- strontium rhenium oxide Sr₇Re₄O₁₉ (space group #12): r2SCAN shifted to the HSE06 gap n∞ 3.35, ε_inf 11.2, index of refraction at 589 nm 0.80, double refraction at long wavelengths 1.020, optical birefringence at 589 nm 0.895, photon energy at which the direct absorption coefficient reaches 1 μm⁻¹ 1.18 eV
- MgMn6(PO4)6 (space group P1): r2SCAN+U shifted to the HSE06 gap n∞ 1.82, ε_inf 3.32, index of refraction at 589 nm 1.76, double refraction at long wavelengths 0.105, optical birefringence at 589 nm 0.818, photon energy at which the direct absorption coefficient reaches 1 μm⁻¹ 1.92 eV
- lanthanum bismuth iron oxide LaBi₃Fe₄O₁₂ (space group #6): r2SCAN+U shifted to the HSE06 gap n∞ 2.50, ε_inf 6.24, index of refraction at 589 nm 2.64, double refraction at long wavelengths 0.034, optical birefringence at 589 nm 0.039, Abbe number Vd 13
- promethium actinium sulfide PmAcS₃ (space group #62): r2SCAN+rVV10 shifted to the HSE06 gap n∞ 2.52, ε_inf 6.36, index of refraction at 589 nm 2.69, double refraction at long wavelengths 0.034, optical birefringence at 589 nm 0.047, photon energy at which the direct absorption coefficient reaches 1 μm⁻¹ 2.67 eV
- C₁₄H₂₆Cl₈Cu₂N₄O₂ (space group #2): r2SCAN+rVV10 shifted to the HSE06 gap n∞ 1.70, ε_inf 2.88, index of refraction at 589 nm 1.73, double refraction at long wavelengths 0.147, optical birefringence at 589 nm 0.158, Abbe number Vd 28
- CsLiSrBr4 (space group P21/m): r2SCAN+rVV10 shifted to the HSE06 gap n∞ 1.74, ε_inf 3.01, index of refraction at 589 nm 1.76, double refraction at long wavelengths 0.022, optical birefringence at 589 nm 0.022, Abbe number Vd 37
- C₁₂H₁₅CuN₃O₅ (space group #2): r2SCAN+rVV10 shifted to the HSE06 gap n∞ 1.58, ε_inf 2.49, index of refraction at 589 nm 1.60, double refraction at long wavelengths 0.183, optical birefringence at 589 nm 0.191, Abbe number Vd 45
- Te (space group R-3m): r2SCAN+rVV10 shifted to the HSE06 gap n∞ 5.75, ε_inf 33.1, index of refraction at 589 nm 5.31, double refraction at long wavelengths 0.266, optical birefringence at 589 nm 2.245, photon energy at which the direct absorption coefficient reaches 1 μm⁻¹ 0.77 eV; vs measured: Te (P3121): refractive index 4.8 (single crystal, at 10600 nm, light polarisation listed as parallel, [100] acoustic wave), size of the birefringence 1.45 (single crystal); Te (P3221): electronic permittivity 23 (in the basal plane, handbook value)
- Ba₃WO₅Cl₂ (space group #63): r2SCAN shifted to the HSE06 gap n∞ 1.84, ε_inf 3.40, index of refraction at 589 nm 1.87, double refraction at long wavelengths 0.038, optical birefringence at 589 nm 0.044, Abbe number Vd 40
- bismuth copper niobium oxide Bi₂CuNbO₆ (space group #14): r2SCAN shifted to the HSE06 gap n∞ 2.50, ε_inf 6.24, index of refraction at 589 nm 2.67, double refraction at long wavelengths 0.097, optical birefringence at 589 nm 0.115, photon energy at which the direct absorption coefficient reaches 1 μm⁻¹ 2.78 eV
- potassium strontium niobium selenide KSrNbSe₄ (space group #11): r2SCAN+rVV10 shifted to the HSE06 gap n∞ 2.39, ε_inf 5.70, index of refraction at 589 nm 2.64, double refraction at long wavelengths 0.089, optical birefringence at 589 nm 0.148, photon energy at which the direct absorption coefficient reaches 1 μm⁻¹ 2.69 eV
- Ta-Fe-Pt-Sn compound Ta₂FePtSn₂ (space group #122): r2SCAN shifted to the HSE06 gap n∞ 4.19, ε_inf 17.6, index of refraction at 589 nm 5.79, double refraction at long wavelengths 0.026, optical birefringence at 589 nm 0.183, photon energy at which the direct absorption coefficient reaches 1 μm⁻¹ 2.15 eV
- gamma-Y₂Si₂O₇: r2SCAN shifted to the HSE06 gap n∞ 1.72, ε_inf 2.94, index of refraction at 589 nm 1.73, double refraction at long wavelengths 0.048, optical birefringence at 589 nm 0.050, Abbe number Vd 64; vs measured: Y2Si2O7 (phase not stated): refractive index 1.738 (at 589 nm, middle principal value)
- Ti(AsO₄)F (space group #15): r2SCAN shifted to the HSE06 gap n∞ 1.91, ε_inf 3.63, index of refraction at 589 nm 1.96, double refraction at long wavelengths 0.182, optical birefringence at 589 nm 0.207, Abbe number Vd 24
- Li₄ZnSeO₆ (space group #5): r2SCAN shifted to the HSE06 gap n∞ 1.81, ε_inf 3.28, index of refraction at 589 nm 1.84, double refraction at long wavelengths 0.023, optical birefringence at 589 nm 0.024, Abbe number Vd 49
- Sr2Bi2S5 (space group P-3m1): r2SCAN shifted to the HSE06 gap+SOC n∞ 2.92, ε_inf 8.53, index of refraction at 589 nm 3.55, double refraction at long wavelengths 0.288, optical birefringence at 589 nm 0.654, photon energy at which the direct absorption coefficient reaches 1 μm⁻¹ 1.24 eV
- dysprosium gallium oxide Dy₃GaO₆ (space group #36): r2SCAN shifted to the HSE06 gap n∞ 1.92, ε_inf 3.67, index of refraction at 589 nm 1.94, double refraction at long wavelengths 0.031, optical birefringence at 589 nm 0.033, Abbe number Vd 47
- CsRh(SO4)2 (space group P-3): r2SCAN shifted to the HSE06 gap n∞ 1.76, ε_inf 3.08, index of refraction at 589 nm 1.79, double refraction at long wavelengths 0.006, optical birefringence at 589 nm 0.010, Abbe number Vd 29
- lithium scandium fluoride Li₄ScF₇ (space group #216): r2SCAN shifted to the HSE06 gap n∞ 1.36, ε_inf 1.84, index of refraction at 589 nm 1.36, Abbe number Vd 94, photon energy at which the direct absorption coefficient reaches 1 μm⁻¹ 9.65 eV, theoretical absorption edge offset above Eg 0.02 eV
- alpha-V₂O₅: r2SCAN+rVV10 shifted to the HSE06 gap n∞ 2.27, ε_inf 5.13, index of refraction at 589 nm 2.37, double refraction at long wavelengths 0.087, optical birefringence at 589 nm 0.105, Abbe number Vd 16; vs measured: refractive index 2.42, electronic permittivity 4
- Rb3K2ReO6 (space group C2/m): r2SCAN shifted to the HSE06 gap n∞ 1.92, ε_inf 3.71, index of refraction at 589 nm 2.00, double refraction at long wavelengths 0.030, optical birefringence at 589 nm 0.039, Abbe number Vd 16
- calcium lanthanum titanium oxide CaLa₂TiO₆ (space group #148): r2SCAN shifted to the HSE06 gap n∞ 2.09, ε_inf 4.35, index of refraction at 589 nm 2.13, double refraction at long wavelengths 0.055, optical birefringence at 589 nm 0.057, Abbe number Vd 32
- strontium palladium oxide Sr₂Pd₃O₈ (space group #166): r2SCAN shifted to the HSE06 gap n∞ 2.36, ε_inf 5.57, index of refraction at 589 nm 2.51, double refraction at long wavelengths 0.272, optical birefringence at 589 nm 0.314, photon energy at which the direct absorption coefficient reaches 1 μm⁻¹ 2.72 eV
- Na₂Bi(AsO₄)(CO₃) (space group #11): r2SCAN shifted to the HSE06 gap n∞ 1.74, ε_inf 3.01, index of refraction at 589 nm 1.77, double refraction at long wavelengths 0.056, optical birefringence at 589 nm 0.058, Abbe number Vd 30
- NaSr2GaP3 (space group C2/m): r2SCAN shifted to the HSE06 gap n∞ 2.78, ε_inf 7.75, index of refraction at 589 nm 3.23, double refraction at long wavelengths 0.210, optical birefringence at 589 nm 0.339, photon energy at which the direct absorption coefficient reaches 1 μm⁻¹ 1.97 eV
- InSbSe₃ (space group #36): r2SCAN+rVV10 shifted to the HSE06 gap n∞ 3.58, ε_inf 12.8, index of refraction at 589 nm 3.79, double refraction at long wavelengths 0.146, optical birefringence at 589 nm 0.715, photon energy at which the direct absorption coefficient reaches 1 μm⁻¹ 1.44 eV
- Cs₂Pu₃O₈(SeO₃)₂ (space group #2): r2SCAN shifted to the HSE06 gap n∞ 1.87, ε_inf 3.49, index of refraction at 589 nm 1.94, double refraction at long wavelengths 0.098, optical birefringence at 589 nm 0.116, Abbe number Vd 11
- TlMgVBr6 (space group C2): r2SCAN+U+rVV10 shifted to the HSE06 gap n∞ 2.00, ε_inf 3.99, index of refraction at 589 nm 2.15, double refraction at long wavelengths 0.052, optical birefringence at 589 nm 0.146, photon energy at which the direct absorption coefficient reaches 1 μm⁻¹ 2.20 eV
- Rb₃HS (space group #2): r2SCAN+rVV10 shifted to the HSE06 gap n∞ 1.74, ε_inf 3.03, index of refraction at 589 nm 1.81, double refraction at long wavelengths 0.015, optical birefringence at 589 nm 0.019, Abbe number Vd 14
- potassium holmium uranium sulfide K₂Ho₂US₆ (space group #12): r2SCAN+rVV10 shifted to the HSE06 gap n∞ 2.06, ε_inf 4.25, index of refraction at 589 nm 2.13, double refraction at long wavelengths 0.155, optical birefringence at 589 nm 0.186, Abbe number Vd 19
- cadmium indium selenide CdIn₂Se₄ (space group #121): r2SCAN+rVV10 shifted to the HSE06 gap n∞ 2.60, ε_inf 6.74, index of refraction at 589 nm 2.87, double refraction at long wavelengths 0.008, optical birefringence at 589 nm 0.081, photon energy at which the direct absorption coefficient reaches 1 μm⁻¹ 1.71 eV
- potassium cerium bismuth telluride K₃CeBi₂Te₆ (space group #12): r2SCAN+rVV10 shifted to the HSE06 gap n∞ 2.65, ε_inf 7.01, index of refraction at 589 nm 2.86, double refraction at long wavelengths 0.227, optical birefringence at 589 nm 0.309, photon energy at which the direct absorption coefficient reaches 1 μm⁻¹ 3.60 eV